Simulation summary

At the SOGGA level, wurtzite GaN in P6₃mc shows a volume of 11.3 Å³ per atom. Measurements on it find a volume of 11.52 Å³/atom (diffraction).
At the r2SCAN+U level, clinopyroxene NaCrGe₂O₆ shows a rms displacement at 298 K (Na, a) of 0.130 Å, a rms displacement at 298 K (Na, b) of 0.099 Å, a rms displacement at 298 K (Na, c) of 0.115 Å, a rms displacement at 298 K (Cr, a) of 0.060 Å, a rms displacement at 298 K (Cr, b) of 0.062 Å and a rms displacement at 298 K (Cr, c) of 0.063 Å.
According to HSE06+D3, Y₃MgNi₂Bi₄ in R3m has a density of 8.65 g/cm³ and an energy above competing phases of 45 meV/atom.
According to r2SCAN+rVV10, glassy 84GeO₂-16PbO (mol%) (remark: a learned potential made the glass; this method failed its lab check; its conductivities tend to be low) has a Allen-Feldman thermal conductivity (100 K) of 0.323 W/(m K), a Allen-Feldman thermal conductivity (150 K) of 0.406 W/(m K), a Allen-Feldman thermal conductivity (200 K) of 0.457 W/(m K), a Allen-Feldman thermal conductivity (250 K) of 0.492 W/(m K), a Allen-Feldman thermal conductivity (400 K) of 0.551 W/(m K) and a Allen-Feldman thermal conductivity (500 K) of 0.572 W/(m K).
At the r2SCAN+U level, MnP₄O₁₂ in P2₁/c shows an electron mass (along b) of 1.3 m_e and an electron mass (along c) of 1.4 m_e.
According to r2SCAN+U+rVV10, MgCrSnCl6 in Cc has a mean Bader charge (Mg) of 1.74 e, a mean Bader charge (Cr) of 1.40 e, a mean Bader charge (Sn) of 1.38 e and a mean Bader charge (Cl) of -0.75 e.
At the DFT-r2SCAN level, Rh7Zn5B3 in Pmma shows a formation energy of -0.48 eV per atom.
According to DFT-r2SCAN, Li₂CdTe₂ in P2₁/m (under an applied pressure of 1.5 GPa) has a volume of 25.5 Å³ per atom.
According to DFT-r2SCAN, CaRhZn₄ in F4̄3m has a formation energy of -0.32 eV per atom.
According to r2SCAN+D4, L12 ZrRh3 in Pm-3m has a formation energy of -0.72 eV per atom.
At the DFT-PBEsol level, ordered InAs₀.₄Sb₀.₆ in R3̄m shows a theoretical band gap of 0.00 eV. When InAs0.4Sb0.6 (alloy, F-43m) is measured, the optical gap is 0.1 eV (298 K, approximate composition of gap minimum; may be raised by Moss-Burstein shift, optical absorption).
At the r2SCAN+rVV10 with HSE06 band edges level, Cd on the Ho site in CsHoCdTe₃ in Cmcm (in the growth limit that most favours this defect) (remark: further charges may be stable) shows a formation energy with Fermi level at valence band top (charge +1) of 1.05 eV, a formation energy with Fermi level at valence band top (charge 0) of 0.82 eV and a formation energy with Fermi level at valence band top (charge -1) of 1.24 eV.